First-principles data

Within mBJ, GaAlAs2 (P-4m2) (on the lattice of GaAlP2) is found to have a calculated minimum direct band gap of 1.974 eV.
K3OI (Pm-3m) (at 2 GPa) was studied in HSE, where its calculated minimum direct band gap equals 2.562 eV.
Within HSE, Al2PAs (P3m1) (+2.4% biaxial strain in the (0001) plane) is found to have a calculated minimum direct band gap of 2.314 eV.
Within DFT-LDA, ZnTe (F-43m) is found to have a calculated minimum direct band gap of 1.345 eV. Experiment gives it a band gap of 2.26 eV (bulk).
zinc-blende ZnSe (F-43m) was studied in HSE, where its calculated minimum direct band gap equals 2.502 eV. When ZnSe (F-43m) is measured, the band gap is 2.67 eV (300 K, direct).
Al₃InAs₄ (No. 215) was studied in GW (G₀W₀@PBE), where its calculated minimum direct band gap equals 2.080 eV.
Within PBE+D3(BJ), ZnS (No. 216) (lattice fixed to that of ZnSe) is found to have a calculated minimum direct band gap of 1.536 eV. Experimentally, unstrained ZnS (zincblende, F-43m) has a band gap of 3.66 eV (300 K, direct).
Within HSE06@PBE, SbSI (Pnma) is found to have a calculated minimum direct band gap of 2.326 eV. In the lab, it shows a smallest direct gap of 1.88 eV (paraelectric, along c, 298 K, E parallel to c, absorption edge).
Within GW (G₀W₀@LDA), rock-salt LiF (ε_biax = +2% in the (111) plane) is found to have a calculated minimum direct band gap of 13.65 eV. Measurements on unstrained LiF (Fm-3m) find a band gap of 14.2 eV.
Within HSE06@PBE, Al₂MgO₄ spinel (at 3 GPa) is found to have a calculated minimum direct band gap of 7.236 eV.
Within HSEsol, ZnMgSe₂ (101̄0) (No. 166) (5.5-Å-thick slab) is found to have a calculated minimum direct band gap of 1.920 eV.
Within GW (G₀W₀@PBE), ScInAlN3 (P3m1) is found to have a calculated minimum direct band gap of 3.494 eV.
Within HSE, ε-FeSi (remark: doubtful: the step to a band edge, which was taken from another method's bands, may not hold here) is found to have a calculated minimum direct band gap of 1.100 eV. In the lab, it shows a smallest direct gap of 0.08 eV (single crystal, 4.2 K, infrared reflectivity and THz spectroscopy).
GaCaSiH (No. 156) was studied in HSE, where its calculated minimum direct band gap equals 1.812 eV.
löllingite-type RuAs₂ was studied in LAK, where its calculated minimum direct band gap equals 1.113 eV.
Within PBEsol+D3, GaBP₂ (No. 156) ((0001) in-plane biaxial strain of +3%, no out-of-plane cell relaxation) is found to have a calculated minimum direct band gap of 0.701 eV.
Within PBE0@PBE, CuAu-ordered Ga₂PAs (No. 115) (ε_biax = +0.75% in the (001) plane) is found to have a calculated minimum direct band gap of 2.475 eV. Experiment gives GaP0.5As0.5 (alloy, F-43m) a smallest direct gap of 2.04 eV (polycrystal, 1e+17 carriers per cm³, 300 K, electroreflectance).
B₆As (No. 166) was studied in GLLB-SC, where its calculated minimum direct band gap equals 3.812 eV. As measured, B6As (R-3m) has a smallest direct gap of 3.46 eV (film, room-temperature spectroscopic ellipsometry).
2H-InCuO₂ (No. 194) was studied in r²SCAN, where its calculated minimum direct band gap equals 1.167 eV.
RbCsCl₂ (No. 164) ((0001) in-plane biaxial strain of +3%, no out-of-plane cell relaxation) was studied in PBE0, where its calculated minimum direct band gap equals 6.844 eV.
Within HSE06@PBE, YLuO₃ (No. 156) (lattice fixed to that of LaYO₃) is found to have a calculated minimum direct band gap of 5.242 eV.
Within PBE0, AlBNAs (No. 160) (ε_biax = +0.8% in the (101̄0) plane) is found to have a calculated minimum direct band gap of 2.042 eV.
Within GW (G₀W₀@PBE), YScIn2N4 (Cm) (+2% biaxial strain in the (100) plane) is found to have a calculated minimum direct band gap of 1.527 eV.
Na2O (Fm-3m) was studied in PW91, where its calculated minimum direct band gap equals 2.016 eV.